Compound; Symmetry; System; Theory; Remark; Result; measured
cubic AlB3P4; No. 215; -; PBE; doubtful: it includes the strain energy of another functional's geometry; mixing enthalpy with respect to F-43m BP and F-43m AlP 257.6 meV atom⁻¹; -
trigonal Rb2HfI6; No. 164; -; r²SCAN+rVV10; -; "density 4.93 g cm⁻³; E_hull (compound itself excluded from the hull) 28 meV atom⁻¹; cohesive energy of the solid 3.26 eV per atom"; -
TiMoC; I41md; -; PBEsol; -; "lowest ω_opt(Γ) (< 0 if imaginary) 182.4 1/cm; e-ph resistivity at 300 K (I ∥ ab) 65.30 μΩ cm; ρc (phonon-limited, 300 K) 100.9 μΩ cm; electron-phonon interaction constant lambda 0.547; electron mean free path λ (300 K) 2.167 nm"; -
orthorhombic AgBiSBr2; No. 63; -; optB86b-vdW; -; theoretical minimum direct band gap 0.52 eV; -
Cs2PoF6; P31c; -; DD-r²SCANH with spin-orbit coupling; -; minimum direct energy gap less the fundamental gap with the dielectric-dependent hybrid DD-r²SCANH 0.00 eV; -
KV8O20; Pmm2; -; r²SCAN+U; -; "density 3.25 g cm⁻³; E_hull (compound itself excluded from the hull) 21 meV atom⁻¹; density of states at the Fermi energy 0.06 per eV per atom"; -
rhombohedral CsBS2; No. 167; -; r²SCAN; -; volume per atom 31.2 A^3/atom; -
tetragonal HfNi4As2; No. 136; -; r²SCAN+rVV10; -; "density 10.36 g cm⁻³; cohesive energy of the solid 5.16 eV per atom; density of states at the Fermi energy 0.83 per eV per atom"; -
monoclinic MgNi2O2(BO3); No. 10; -; r²SCAN; -; "density 4.73 g cm⁻³; cohesive energy of the solid 5.46 eV per atom; density of states at the Fermi energy 0.138 per eV per atom"; -
B2 RhGa; -; -; r²SCAN; -; line resistivity at 8 nm linewidth and 300 K (square cross-section, r2SCAN) 38.3 μΩ cm; -
rock-salt NbC; No. 225; at 7.5 GPa; PBE; -; "elastic stiffness coefficient c44 173.2 GPa; Hill-averaged Poisson ratio 0.233; longitudinal acoustic velocity (polycrystalline average) 8.858 km s⁻¹; polycrystalline shear wave velocity 5.226 km s⁻¹; θD from elastic constants 775.4 K"; "NbC (Fm-3m) at ambient pressure: Poisson's ratio = 0.22 (298 K); NbC (NaCl type, Fm-3m) at ambient pressure: Debye temperature = 740 K (from elastic constants); NbC (rock salt, Fm-3m) at ambient pressure: C44 = 150 GPa (single crystal)"
rhombohedral MgZnO2; No. 166; +1.5% biaxial strain in the (11-20) plane; PBEsol; doubtful; c-axis component of the lattice thermal conductivity tensor at 300 K 7.132 W/(m·K); -
rhombohedral Ca4Hg3Fe2O10; No. 166; -; PBEsol; -; theoretical minimum direct band gap 0.25 eV; -
tetragonal ScAlN2; No. 115; -; PBEsol; without LO-TO splitting; highest-frequency Γ mode without LO–TO splitting 656 1/cm; -
half-Heusler TiCoSb; -; +1.2% biaxial strain in the (001) plane; PBEsol; -; "lowest ω_opt(Γ) (< 0 if imaginary) 226.1 1/cm; mean electronic dielectric constant ε∞ 20.11; directionally averaged lattice thermal conductivity κL at 300 K 21.98 W/(m·K); κ_lat ⊥ c at 300 K 21.57 W/(m·K); c-axis component of the lattice thermal conductivity tensor at 300 K 22.78 W/(m·K); Tr(κL)/3 at 300 K with zero isotopic mass variance 22.51 W/(m·K)"; "unstrained TiCoSb (F-43m): thermal conductivity = 12 W/(m K) (300 K); unstrained TiCoSb (half-Heusler, F-43m): thermal conductivity = 8.07 W/(m K) (300 K, lattice part, electronic part subtracted by Wiedemann-Franz law), thermal conductivity = 24 W/(m K) (298 K)"
cubic Y3AlN; No. 221; -; r²SCAN; -; resistivity ρ at 300 K 25.5 μΩ cm; -
rhombohedral AcBiFe2O6; No. 146; -; r²SCAN+rVV10; -; "density 8.61 g cm⁻³; E_hull (compound itself excluded from the hull) 2 meV atom⁻¹; cohesive energy of the solid 5.53 eV per atom"; -
NaInO2; R-3m; -; PBE+D4; doubtful; hole effective mass (harmonic mean over directions) 1.516 m_e; -
monoclinic Na2Li4Br3Cl3; No. 8; -; r²SCAN; -; total magnetic moment per atom 0.00 μB/atom; -
fluorite-type PtGa2; Fm-3m; on the lattice of AuGa2; PBE; -; theoretical energy band gap 0.00 eV; unstrained PtGa2 (CaF2 type, Fm-3m): band gap = 0 eV (a metal, no gap)
cubic Bi2Si3As2O12; No. 199; -; r²SCAN; -; "density 5.19 g cm⁻³; cohesive energy of the solid 5.19 eV per atom"; -
ZrWC; P3m1; -; PET-OMat-S (machine-learned potential); -; "Hill shear modulus 89.84 GPa; E_VRH 234.8 GPa; elastic stiffness coefficient c11 372.4 GPa; elastic stiffness coefficient c12 106.7 GPa; elastic stiffness coefficient c13 124.7 GPa; elastic stiffness coefficient c33 366.0 GPa"; -
In3AlN4; R-3m; -; r²SCAN; doubtful; hole effective mass (harmonic mean over directions) 0.649 m_e; -
Ag2ICl; P3m1; -; r²SCAN; -; electronic contribution to the dielectric constant from r2SCAN 4.21; -
tetragonal NaBeP; No. 129; -; r²SCANh; -; total magnetic moment per atom 0.00 μB/atom; -
hexagonal FeRuOs4; No. 187; -; r²SCAN; -; vF (rms) 5.10 10⁵ m/s; -
tetragonal Fe3CoAs2; No. 99; -; r²SCAN; -; "density 7.56 g cm⁻³; E_hull (compound itself excluded from the hull) 128 meV atom⁻¹; cohesive energy of the solid 4.11 eV per atom; density of states at the Fermi energy 0.81 per eV per atom"; -
tetragonal TmBe2Ge2; No. 139; -; r²SCAN; 4f moments left out; total magnetic moment per atom 0.00 μB/atom; -
rhombohedral AgBiSe2; R-3m; -; HSE06; -; theoretical minimum direct band gap 1.37 eV; -
monoclinic MgMn2FeO4; No. 7; -; r²SCAN+U; -; total magnetic moment per atom 0.00 μB/atom; -
δ-HfN; -; at 1.5 GPa; PBEsol; -; "electron-phonon interaction constant lambda 0.714; electron mean free path λ (300 K) 6.156 nm"; -
orthorhombic K2PtS2; No. 71; -; r²SCAN+rVV10; -; "frequency of the lowest Γ-point optical mode 92 1/cm; frequency of the highest optical mode at the Γ point (LO–TO splitting included) 357 1/cm"; -